{"compound": "cotunnite-type zirconia", "method": "HSE06", "computed least direct gap [eV]": 4.41, "experimental value": "ZrO2 (monoclinic, P21/c): smallest direct gap 5.3 eV (electron energy loss spectroscopy)"}
{"compound": "CsInCl3", "space_group": "Fm-3m", "method": "r2SCAN+rVV10", "density [g/cm³]": 3.63, "energy above competing phases [meV/atom]": 30, "cohesive energy [eV/atom]": 3.25}
{"compound": "GaTeCl", "space_group": "P213", "method": "r2SCAN+rVV10", "formation energy [eV/atom]": -0.79}
{"compound": "K3AcBr6", "space_group": "C2/m", "method": "r2SCAN0", "computed band gap [eV]": 6.46}
{"compound": "Rb2PtS2", "space_group": "Immm", "system": "neutral platinum monovacancy, 35-site supercell", "method": "PBE", "remark": "doubtful", "computed widest gap near the Fermi level [eV]": 1.258}
{"compound": "K4Ba2Sb2O", "space_group": "I4/mmm", "method": "r²SCAN", "density [g/cm³]": 3.83, "energy above competing phases [meV/atom]": 5, "cohesive energy [eV/atom]": 2.91}
{"compound": "nickel monoiodide (NiI)", "space_group": "F-43m", "method": "r2SCAN+rVV10", "largest atomic moment [μB]": 0.74, "magnetisation [T]": 0.21, "size of the spin polarisation at Fermi level [%]": 69, "lead of parallel spins over the best other order [meV per magnetic atom]": 15}
{"compound": "NpTe2", "space_group": "P4/nmm", "method": "r2SCAN+rVV10", "magnetisation [T]": 0.52, "size of the spin polarisation at Fermi level [%]": 25, "lead of parallel spins over the best other order [meV per magnetic atom]": 5}
{"compound": "Na4SnSb3", "space_group": "Amm2", "method": "r2SCAN+rVV10", "density [g/cm³]": 4.63, "cohesive energy [eV/atom]": 2.43, "states at Fermi level [per eV per atom]": 0.178}
{"compound": "CdZnGeO4", "space_group": "Pmma", "method": "PBEsol", "remark": "doubtful", "hole mass (harmonic mean over directions) [m_e]": 3.032}
{"compound": "AgCrTiS4", "space_group": "P2/m", "method": "r2SCAN+rVV10", "formation energy [eV/atom]": -1.06}
{"compound": "La2PdPtBi2", "space_group": "P-4m2", "method": "HSE06 with spin-orbit coupling", "computed band gap [eV]": 0.00}
{"compound": "RhAl3", "space_group": "Pm-3m", "method": "WC", "computed band gap [eV]": 0.00}
{"compound": "Ca3NSb", "space_group": "Pm-3m", "system": "under uniaxial strain of -0.8% in the [001] direction", "method": "PET-OMAD-S (machine-learned potential)", "energy relative to the unstrained cell [meV/atom]": 0.565, "uniaxial stress, positive in tension [GPa]": -1.024}
{"compound": "wurtzite beryllium sulfide", "method": "GW (G₀W₀@PBEsol)", "computed band gap [eV]": 4.98, "experimental value": "BeS (F-43m): band gap 5.5 eV"}
{"compound": "ordered MnCr2Se3.5S0.5", "space_group": "R3m", "method": "r²SCAN", "density [g/cm³]": 5.05, "energy above competing phases [meV/atom]": 4, "cohesive energy [eV/atom]": 3.85}
{"compound": "Li4GdHg4", "space_group": "I4/mmm", "method": "r²SCAN", "bulk modulus [GPa]": 38}
{"compound": "CaLaN2H", "space_group": "R3m", "method": "r²SCAN", "electronic permittivity": 6.29}
{"compound": "Ba2CrOsO6", "space_group": "P-3m1", "method": "r2SCAN+U", "density [g/cm³]": 7.07}
{"compound": "La3Ag3Bi4", "space_group": "I-43d", "method": "PBE", "formation energy [eV/atom]": -0.66}
{"compound": "Rb2MnAuF8", "space_group": "C2/m", "method": "r2SCAN+U+rVV10", "density [g/cm³]": 4.86, "energy above competing phases [meV/atom]": 40}
{"compound": "NaZnP", "space_group": "P63/mmc", "method": "HSE06", "computed band gap [eV]": 2.03}
{"compound": "MgCd2MoO6", "space_group": "R3", "method": "r2SCAN with spin-orbit coupling", "band gap with spin-orbit coupling in r2SCAN [eV]": 2.19}
{"compound": "alpha-boron", "method": "PET-MAD-S 1.6 (machine-learned potential)", "mean lattice thermal conductivity at 300 K [W/(m K)]": 95.99, "lattice thermal conductivity across the c axis at 300 K [W/(m K)]": 88.00, "lattice thermal conductivity along the c axis at 300 K [W/(m K)]": 112.0, "mean lattice thermal conductivity at 300 K with a single isotope of each element [W/(m K)]": 109.8, "experimental value": "B (phase not stated): thermal conductivity 27.7 W/(m K) (300 K), thermal conductivity 27 W/(m K) (crystalline); B (β, R-3m): thermal conductivity 27.6 W/(m K) (300 K)"}
{"compound": "zirconium tetrachloride (ZrCl4)", "space_group": "P2/c", "system": "(010) in-plane biaxial strain of +1.2%", "method": "PBE+D3(BJ)", "volume [Å³/atom]": 28.0, "experimental value": "unstrained ZrCl4 (P2/c): volume 27.82 Å³/atom (diffraction)"}
{"compound": "GaBAs2", "space_group": "R3m", "method": "PET-OMat-S (machine-learned potential)", "mean lattice thermal conductivity at 300 K [W/(m K)]": 32.24, "lattice thermal conductivity across the c axis at 300 K [W/(m K)]": 32.65, "lattice thermal conductivity along the c axis at 300 K [W/(m K)]": 31.44, "mean lattice thermal conductivity at 300 K with a single isotope of each element [W/(m K)]": 33.11}
{"compound": "La2TiO4S", "space_group": "Imm2", "method": "r²SCAN", "density [g/cm³]": 4.85}
{"compound": "Ti3B4", "space_group": "Immm", "method": "PBE", "net magnetic moment [μB/atom]": 0.00}
{"compound": "rocksaline MgWN2", "method": "r2SCAN+rVV10", "density-of-states mass of the electrons [mₑ]": 2.96, "electron mass in the lightest direction [mₑ]": 0.35, "electron mass in the heaviest direction [mₑ]": 16.27, "electrons' distance to the next band at their edge [eV]": 0.00, "density-of-states mass of the holes [mₑ]": 0.44, "hole mass in the lightest direction [mₑ]": 0.30}
{"compound": "Ca3Cd4", "space_group": "I4/mmm", "method": "PBEsol", "resistivity at 300 K of a square wire 8 nm wide [μΩ cm]": 21.7}
{"compound": "KCd4As3", "space_group": "R-3m", "method": "r2SCAN+rVV10", "density [g/cm³]": 5.73, "energy above competing phases [meV/atom]": -27, "cohesive energy [eV/atom]": 2.26}
{"compound": "copper(I) bromide (CuBr)", "space_group": "P63mc", "system": "with the lattice vectors of CuCl", "method": "TPSS", "hole mass (harmonic mean over directions) [m_e]": 0.548, "experimental value": "unstrained CuBr (F-43m): hole mass 1.4 m_e (weighted average)"}